NbB2 (niobium diboride) (space group P6_3/mmc) by DFT (r2SCAN) => atomic volume 10.5 Å3/atom
BeLi4P2 (space group P-4m2) by LAK => atomic volume 12.7 Å3/atom
SbSeI (antimony selenide iodide) (space group Pnma) by rev-vdW-DF2 => atomic volume 31.9 Å3/atom [measured: volume = 31.15 Å³/atom (diffraction)]
CdMg2 (space group Fm-3m) by DFT (PBEsol) => atomic volume 24.7 Å3/atom
cubic Laves phase Ir2Gd by DFT (r2SCAN) => atomic volume 18.0 Å3/atom [measured: volume = 17.93 Å³/atom (diffraction)]
Tc4LuP2 (space group Cmmm) by DFT (r2SCAN) => atomic volume 15.2 Å3/atom
AlB2-type ZrB2 (space group P6/mmm), -0.5% biaxial strain in the (10-10) plane by optB86b-vdW => atomic volume 10.2 Å3/atom [measured: unstrained ZrB2 (P6/mmm): volume = 10.18 Å³/atom (diffraction)]
BiInO3 (bismuth indate) (space group Pnma) by hybrid DFT (HSE06) => atomic volume 13.7 Å3/atom [measured: volume = 13.99 Å³/atom (diffraction)]
ZnSe (zinc monoselenide), -1% biaxial strain parallel to (111) by DFT (PBEsol) => atomic volume 22.0 Å3/atom [measured: unstrained ZnSe (F-43m): volume = 22.55 Å³/atom (diffraction)]
Pd (space group Fm-3m), at 15 GPa by DFT (PBE) => atomic volume 14.3 Å3/atom [measured: Pd (Fm-3m) at ambient pressure: volume = 14.75 Å³/atom (diffraction)]
Pb2Na5H (space group Immm) by DFT (r2SCAN) => atomic volume 27.5 Å3/atom
α-elemental tantalum, -1% biaxial strain parallel to (001) by DFT (PBE) => atomic volume 18.2 Å3/atom [measured: unstrained Ta (Im-3m): volume = 18.01 Å³/atom (diffraction)]
hexagonal molybdenum monophosphide, under 2 GPa by SevenNet-0 (machine-learned potential) => atomic volume 14.5 Å3/atom [measured: MoP (P-6m2) at ambient pressure: volume = 14.35 Å³/atom (diffraction)]
Zn6SeS2Te3 (space group P31m) by DFT (PBEsol) => atomic volume 24.0 Å3/atom
Be (beryllium) (space group P6_3/mmc), under 2.5 GPa by PBE+D3 => atomic volume 7.4 Å3/atom [measured: Be (P63/mmc) at ambient pressure: volume = 8.11 Å³/atom (diffraction)]
Zn2NCl (space group Pna2_1) by DFT (PBE) => atomic volume 17.8 Å3/atom
La3Y3Al2 (space group P-6m2) by DFT (r2SCAN) => atomic volume 29.2 Å3/atom
rock-salt strontium monoxide (space group Fm-3m), +2.25% biaxial strain parallel to (001) by PET-OMAD-S (machine-learned potential) => atomic volume 17.4 Å3/atom [measured: unstrained SrO (Fm-3m): volume = 14.99 Å³/atom (diffraction)]
TaMnCsS4 (space group I-4) by DFT (r2SCAN) => atomic volume 31.1 Å3/atom
RbSnCl3 (rubidium trichlorostannate) (space group P2_1/c) by r²SCAN+rVV10 => atomic volume 30.7 Å3/atom
CsCl-type SiRu (space group Pm-3m) by DFT (r2SCAN) => atomic volume 12.4 Å3/atom
antifluorite Li2Se (space group Fm-3m), +2% uniaxial strain along [111] by PET-MAD-S 1.6 (machine-learned potential) => atomic volume 18.1 Å3/atom [measured: unstrained Li2Se (Fm-3m): volume = 18.05 Å³/atom (diffraction)]
NaY(CO3)2 (sodium yttrium double carbonate) (space group R3m) by hybrid DFT (HSE06) => atomic volume 11.5 Å3/atom
Y4MgGe3 (space group P-31m) by DFT (r2SCAN) => atomic volume 24.0 Å3/atom
Ir (iridium), +1.5% biaxial strain parallel to (001) by PET-MAD-S 1.6 (machine-learned potential) => atomic volume 14.6 Å3/atom [measured: unstrained Ir (Fm-3m): volume = 14.15 Å³/atom (diffraction)]
LuTlO2 (space group R-3m) by r²SCAN+rVV10 => atomic volume 15.9 Å3/atom
La2NBr3 (space group Ibam) by DFT (PBE) => atomic volume 28.1 Å3/atom
Mn2Sb2O5 (space group C2) by r²SCAN+U => atomic volume 17.8 Å3/atom
PdNiSi2 (space group P4/nmm), spin-unpolarized by DFT (r2SCAN) => atomic volume 12.8 Å3/atom
AgRh (space group P3m1) by SevenNet-0 (machine-learned potential) => atomic volume 16.2 Å3/atom
Al3Mg5 (space group Amm2) by DFT (PBE) => atomic volume 20.1 Å3/atom
Cs2CuFeCl6 (space group I4/mmm) by r²SCAN+rVV10 => atomic volume 24.6 Å3/atom